Within r2SCAN meta-GGA, monoclinic Sr$_{2}$CaWO$_{6}$ (remark: without LO-TO splitting) is found to have a top zone-centre optical mode of 816 cm-1. In the lab, it shows a highest zone-centre phonon of 818 cm⁻¹ (powder, Raman).
Within r2SCAN meta-GGA, cubic Ca$_{3}$Rh$_{4}$In$_{4}$ in I$\bar{4}$3m, cubic is found to have an interband ε$_{2}$ at 0.5 eV of 79, an interband ε$_{2}$ at 0.75 eV of 48, an interband ε$_{2}$ at 1 eV of 32, an interband ε$_{2}$ at 1.25 eV of 26, an interband ε$_{2}$ at 1.5 eV of 26 and an interband ε$_{2}$ at 2 eV of 11.
Ba2Nd2Cu2Ti2O11 in P4/mmm was studied in r2SCAN meta-GGA, where its ratio of bulk to shear moduli (K/G) equals 1.76, its longitudinal wave velocity equals 6.25 km s⁻¹, its transverse elastic wave velocity v$_{t}$ equals 3.55 km s⁻¹, its average sound velocity equals 3.95 km s⁻¹, its T$_{D}$ equals 504 K and its κ$_{L}$,min equals 1.4 W/(m·K).
tetragonal BaNdCuO$_{2}$(BO$_{3}$) in P4bm, tetragonal (calculated at 300 K) was studied in r2SCAN meta-GGA, where its phonon frequency below which 50% of the heat is carried equals 57 cm-1 and its phonon frequency below which 90% of the heat is carried equals 263 cm-1.